We ran HSE06 hybrid DFT on a substitutional mercury impurity at the aluminum site in ScAlTa2O8 [P2/m] (on 1 of 4 sublattice sites) and found that its calculated widest gap near the Fermi level is 2.390 eV, its calculated gap between filled and empty levels is 1.513 eV, its net spin moment of the cell is 1 μB and its largest spin moment on one atom is 0.253 μB.
We ran DD-r2SCANH on Cd2HgSeTe2 [Cm] and found that its calculated widest gap near the Fermi level is 1.023 eV and its calculated gap between filled and empty levels is 1.023 eV.
We ran optB88-vdW on Ga substituting for Al in InAl2AsSb2 [Imm2] (1 in 18) and found that its calculated widest gap near the Fermi level is 0.687 eV and its calculated gap between filled and empty levels is 0.687 eV.
We ran HSE06 hybrid DFT on Al7N4P3 [Cm] and found that its calculated widest gap near the Fermi level is 1.320 eV and its calculated gap between filled and empty levels is 1.320 eV.
When a substitutional nitrogen impurity at the oxygen site in Sr2ZrMnO6 [Fm-3m] (on 1 of 24 sublattice sites) is calculated with HLE16 (remark: not the ground state; doubtful), the calculated widest gap near the Fermi level is 0.518 eV and the calculated gap between filled and empty levels is 0.000 eV.
When a substitutional tin impurity at the silicon site in scheelite-type ZrSiO4 (on 1 of 4 sublattice sites) is calculated with HSE06 hybrid DFT, the calculated widest gap near the Fermi level is 5.736 eV and the calculated gap between filled and empty levels is 5.736 eV. In the lab, undoped ZrSiO4 (body-centred tetragonal, I41/amd) shows a band gap of 6.5 eV (approximate).
We ran WC on Rb2NaTlF6 [Fm-3m] and found that its calculated widest gap near the Fermi level is 3.790 eV and its calculated gap between filled and empty levels is 3.790 eV.
When a substitutional cerium impurity at the barium site (site 1 of 2) in Ba2WO5 [Pnma] (on 1 of 8 sublattice sites) is calculated with HSE06 hybrid DFT (remark: doubtful), the calculated widest gap near the Fermi level is 1.818 eV and the net spin moment of the cell is 2 μB. Experimentally, undoped Ba2WO5 (Pnma) has a band gap of 3.9 eV (powder, UV-vis diffuse reflectance).
When a substitutional tellurium impurity at the chlorine site in YOCl [R-3m] (on 1 of 8 sublattice sites) is calculated with DD-RSH-CAM, the calculated widest gap near the Fermi level is 2.894 eV, the calculated gap between filled and empty levels is 0.000 eV and the net spin moment of the cell is 1 μB.
When a nanosheet of Sb2Te3 is calculated with HSE06 hybrid DFT, the calculated widest gap near the Fermi level is 1.071 eV and the calculated gap between filled and empty levels is 1.071 eV.
We ran DD-r2SCANH on a substitutional antimony impurity at the selenium site in PdSe2O5 [C2/c] (on 1 of 8 sublattice sites) (remark: doubtful) and found that its calculated widest gap near the Fermi level is 1.692 eV.
When a substitutional copper impurity at the cadmium site in BeCdGe2P4 [I-4] (on 1 of 5 sublattice sites) is calculated with HSE06 hybrid DFT, the calculated widest gap near the Fermi level is 1.592 eV and the calculated gap between filled and empty levels is 0.000 eV.